Formula & Symmetry & Case & Method & Remark & Highest zone-center phonon frequency [cm-1] & experiment \\
\hline
gray tin (Sn) & - & (001) in-plane biaxial strain of -1% & GFN1-xTB (tight binding) & without LO-TO splitting & 218 & Sn (alpha (diamond cubic), Fd-3m): highest zone-centre phonon = 196.7 cm⁻¹ (film, 300 K, Raman mapping) \\
ordered Ge0.5Si0.5C & P-4m2 & - & PET-OMAD-S (machine-learned potential) & without LO-TO splitting & 778 & - \\
monoclinic GaAlO3 & C2/m & - & r2SCAN & without LO-TO splitting & 801 & - \\
hcp Ti & - & under 5 GPa & MEAM (force field) & without LO-TO splitting & 277 & - \\
ordered CdSe0.5Te0.5 & P-4m2 & - & PET-OMAD-S (machine-learned potential) & without LO-TO splitting & 168 & - \\
ordered Cd0.5Mg0.5Te & P3m1 & - & PBEsol & without LO-TO splitting & 245 & - \\
K2ZrMoO6 & Fm-3m & - & r2SCAN & without LO-TO splitting & 882 & - \\
GaAl2As3 & I-4m2 & - & PBEsol & without LO-TO splitting & 383 & - \\
WMoC & I-4m2 & - & PBEsol & without LO-TO splitting & 764 & - \\
ordered Cd0.5Zn0.5Se0.5Te0.5 & Pmm2 & (100) in-plane biaxial strain of -1.6% & BLYP+D3 & without LO-TO splitting & 197 & - \\
ZrNbN & P3m1 & - & r2SCAN & without LO-TO splitting & 506 & - \\
MoRuNiAl & P4mm & - & MACE-MPA-0 (machine-learned potential) & without LO-TO splitting & 257 & - \\
LiAlSi & F-43m & (110) in-plane biaxial strain of +2% & PBEsol & without LO-TO splitting & 366 & - \\
Cs2AgScF6 & Fm-3m & - & r2SCAN & without LO-TO splitting & 506 & - \\
ordered Zr0.75Hf0.25 & Pm-3m & - & PBEsol & without LO-TO splitting & 180 & - \\
InAl2PAs2 & I-4m2 & - & GFN1-xTB (tight binding) & without LO-TO splitting & 396 & - \\